Computed values

At the r²SCAN level, LaCuGe [I41md] shows an average volume per atom of 22 A^3/atom. According to r2SCANh, CsZr2Ti3NbO13 [P-1] has an average volume per atom of 17 A^3/atom. At the r²SCAN level, a statistically disordered mixed crystal of Ti$_{2.2}$Mn$_{0.8}$AlC [Pm-3m, cubic] shows an average volume per atom of 14 A^3/atom. At the GGA-PBEsol level, AsP$_{2}$Sb$_{3}$Sc$_{6}$ [C2/m, monoclinic] (biaxially strained by -0.5% in the (010) plane) shows an average volume per atom of 21 A^3/atom. According to r²SCAN, CsTmMo2O8 [P-3m1] has an average volume per atom of 21 A^3/atom. According to SevenNet-l3i5 (machine-learned potential), Al$_{2}$CoY [Cmcm, orthorhombic] has an average volume per atom of 18 A^3/atom. When Ca2MgO7Si2 (P-421m) is measured, the volume is 12.81 Å³/atom (297 K, diffraction). According to r²SCAN, Ca$_{2}$MgO$_{7}$Si$_{2}$ [P2$_{1}$/c, monoclinic] has an average volume per atom of 12 A^3/atom. Experimentally, Ag2Hg2O12Te3 (P21/c) has a volume of 13.68 Å³/atom (295 K, diffraction). At the r²SCAN level, Ag$_{2}$Hg$_{2}$O$_{12}$Te$_{3}$ [P2$_{1}$/c, monoclinic] shows an average volume per atom of 14 A^3/atom. At the r²SCAN level, CuHfKSe$_{3}$ [P2$_{1}$/m, monoclinic] shows an average volume per atom of 25 A^3/atom. At the r²SCAN level, Al$_{14}$O$_{33}$Sr$_{12}$ [P1, triclinic] shows an average volume per atom of 16 A^3/atom. According to r²SCAN, Al$_{4}$AsBi$_{3}$ [Pmm2, orthorhombic] has an average volume per atom of 30 A^3/atom. According to r2SCAN+rVV10, Ba$_{4}$N$_{4}$Sb [C2, monoclinic] has an average volume per atom of 26 A^3/atom. At the r2SCAN+D3(BJ) level, SbScTe$_{3}$ [Cmc2$_{1}$, orthorhombic] shows an average volume per atom of 32 A^3/atom. At the r²SCAN level, Ag$_{2}$AlMg$_{6}$ [Immm, orthorhombic] shows an average volume per atom of 21 A^3/atom. Measurements on B4CuO10Tm2 (P21/c) find a volume of 8.90 Å³/atom (diffraction). According to r²SCAN, B$_{4}$CuO$_{10}$Tm$_{2}$ [P2$_{1}$/c, monoclinic] has an average volume per atom of 9 A^3/atom. When Ni2P2Tb (I4/mmm) is measured, the volume is 14.01 Å³/atom (diffraction). According to r²SCAN, Ni$_{2}$P$_{2}$Tb [I4/mmm, tetragonal] has an average volume per atom of 14 A^3/atom.